Simulation summary

We ran r2SCAN+U on CoF6Pu in R-3 and found that its average volume per atom is 15 Å³ per atom. We ran r2SCAN meta-GGA on Ba3Cu4Ga2 in C2/m and found that its absorption cross section per unit volume of a small sphere in water from 400 to 700 nm is 29 μm²/μm³ and its absorption cross section per unit volume of a small sphere in water from 700 to 1350 nm is 5.6 μm²/μm³. We ran HSE12s+SOC on AgBiCuO3 in Pc and found that its calculated band-gap energy is 0.4 eV. We ran r2SCAN+U on MgO8P2SrV in P-1 (at 600 K) and found that its κ_lat is 1.6 W/m-K, its isotopically pure κ_ph is 1.6 W/m-K, its lattice thermal conductivity at a crystallite size of 100 nm is 1.4 W/m-K, its lattice heat diffusivity is 0.52 mm²/s, its C_V is 3.00 MJ/(m³ K) and its heat-capacity-weighted phonon–phonon linewidth in per cent of frequency is 5.5. We ran r2SCAN with spin–orbit coupling on O4Sc4Se3 in Amm2 (remark: The undoped crystal's own electrons and holes change the coefficient by 10 μV/K or more up to 10¹⁸ per cm³ at 900 K, and the second set's often at heavier doping and lower temperature too. Those values hang on the gap, and on giving electrons and holes the same relaxation time. r2SCAN usually makes a gap too narrow. HSE06 gives these bands a gap of 1.39 eV) and found that its undoped Seebeck coefficient α at 600 K (scattering rate ∝ DOS) is -212 μV/K and its undoped Seebeck coefficient α at 900 K (scattering rate ∝ DOS) is -202 μV/K. We ran r2SCAN meta-GGA on a (11-23)-oriented Cd2Cr3IrS8 surface in R-3m (remark: may be polar) and found that its surface energy is 0.9 J/m2. We ran r2SCAN+rVV10 on Br11CsHg5 in C2/m and found that its ΔH_f is -0.7 eV atom⁻¹. We ran r2SCAN and r2SCAN+rVV10 on ordered Ga0.5Al0.5Sb in I-42d and found that its highest polar LO phonon frequency is 324 cm^-1. We ran r2SCAN meta-GGA on Mg3CoAl3Si2 in P-62m and found that its free-carrier plasma energy without interband screening is 4.72 eV, its smallest eigenvalue of the unscreened plasma frequency tensor is 2.90 eV, its lowest plasmon frequency is 16.07 eV, its solar absorptance α_s (opaque) is 41 %, its luminous transmittance of a 10 nm thick film is 13 % and its spectral extent of optical hyperbolicity is 0.31 eV. When Ag3Ti2 in C2/m is calculated with PBEsol+SOC, the average DOS within approximately ±0.2 eV of the Fermi level is 1.019 states/eV per atom, the maximum atom-resolved spin moment is 0.866 μ_B and the maximum absolute site-resolved orbital moment m_orb is 0.007 μ_B. We ran r2SCAN with spin–orbit coupling on BiIrZr in F-43m (remark: The undoped crystal's own electrons and holes change the coefficient by 10 μV/K or more up to 10¹⁸ per cm³ at 600 K and up to 10¹⁹ at 900 K, and the second set's often at heavier doping and lower temperature too. Those values, of which some even have their sign reversed, hang on the gap, and on giving electrons and holes the same relaxation time. HSE06 gives these bands a gap of 0.77 eV) and found that its Seebeck coefficient α at 300 K without doping is -466 μV/K, its Seebeck coefficient α at 600 K without doping is -214 μV/K and its Seebeck coefficient α at 900 K without doping is -124 μV/K. When B12Os2ReTi8V in P2/m is calculated with DFT (PBEsol), the average volume per atom is 10 Å³ per atom. When unstrained CaAl2S4 (Fddd) is measured, the band gap is 4.83 eV (single crystal, 13 K, optical absorption). We ran HSE06 hybrid DFT on calcium thioaluminate (CaAl2S4) in I422 (+1.6% uniaxial strain along [100], other dimensions held) and found that its calculated band-gap energy is 4.6 eV. We ran r2SCAN+rVV10 on CoInS3Ti in P2_1/m (at 300 K) and found that its κ_lat is 1.4 W/m-K, its isotopically pure κ_ph is 1.4 W/m-K, its lattice thermal conductivity at a crystallite size of 100 nm is 1.2 W/m-K, its lattice heat diffusivity is 0.75 mm²/s, its C_V is 1.91 MJ/(m³ K) and its heat-capacity-weighted phonon–phonon linewidth in per cent of frequency is 4.4. When Al2As2MgSe in Imm2 is calculated with HSE06 hybrid DFT, the calculated minimum direct energy gap is 2.72 eV and the calculated electronic band gap E_g with SOC included is 2.53 eV. When LaHfGe in P4/nmm is calculated with DFT (PBEsol), the lowest zone-center optical phonon frequency (negative if imaginary) is 73.59 cm^-1.